Calculated properties

DFT-r2SCAN predicts that CaSbF5 in P21/c has an averaged Ca self-IFC of 113 N/m, an averaged Sb self-IFC of 304 N/m and an averaged F self-IFC of 99 N/m.
DFT-r2SCAN predicts that tetragonal HgK2O2 in I4/mmm, tetragonal (T/K = 300) has an ω at 50% κ_ph accumulation (100 nm grains) of 47 cm^-1 and an ω at 90% κ_ph accumulation (100 nm grains) of 157 cm^-1.
r2SCAN+rVV10 predicts that a Co(110) (Fm-3m)/CaAg(001) (Cmcm) junction has a work of interfacial separation of 2.36 J/m², a shortest nearest-neighbour distance across the interface of 2.54 Å and a contact potential difference V_CPD of 1.48 eV.
DFT-r2SCAN predicts that PrTaO4 in P21/c has an rms vibrational amplitude of praseodymium along a single axis at T = 298 K of 0.074 Å, an rms vibrational amplitude of tantalum along a single axis at T = 298 K of 0.063 Å and an rms vibrational amplitude of oxygen along a single axis at T = 298 K of 0.083 Å.
r2SCAN+rVV10 predicts that monoclinic AgTeSeBr in P2_1/c, monoclinic has an average Bader charge of Ag of 0.36 e, an average Bader charge of Te of 0.50 e, an average Bader charge of Se of -0.33 e and an average Bader charge of Br of -0.53 e.
DFT-r2SCAN predicts that tetragonal Sn2AuPt9 in P4/mmm, tetragonal has a ΔH_f of -0.23 eV per atom.
DFT-r2SCAN predicts that melt-quenched amorphous Co–Ni–B (57 at.% Co, 27 at.% Ni and 16 at.% B) (remark: a learned potential made the glass; some cells are partly ordered) has a density of 8.49 g/cc.
DFT-HSE06 predicts that a random alloy of In0.369Ga0.631P in F-43m has a theoretical bandgap of 2.16 eV.
rVV10 predicts that CuC2N3 in Cmcm (-1% biaxial strain in the (001) plane) (remark: without LO-TO splitting) has a top zone-centre optical mode of 2326 cm^-1. In experiments on unstrained CuC2N3 (Cmcm), the highest zone-centre phonon is 2294 cm⁻¹ (powder, Raman and infrared spectroscopy).
MACE-MPA-0 (machine-learned potential) predicts that Bi2GeN2O2 in P-3m1 has a volume of 17.5 Å³/atom.
DFT-r2SCAN predicts that rhombohedral Ti8Ga2C4Bi3 in R3, rhombohedral has a magnetization M of 0.00 Bohr magnetons per atom.
DFT-PBEsol gives GdCoPbSi2 in Aem2 (at 5 GPa) a cell parameter a of 6.161 Å, a b-axis lattice constant of 6.011 Å, a c-axis lattice parameter of 9.558 Å, a density of 8.999 g/cc, a mean nearest-neighbour distance of 2.377 Å and a min. Gd–1NN distance of 2.866 Å.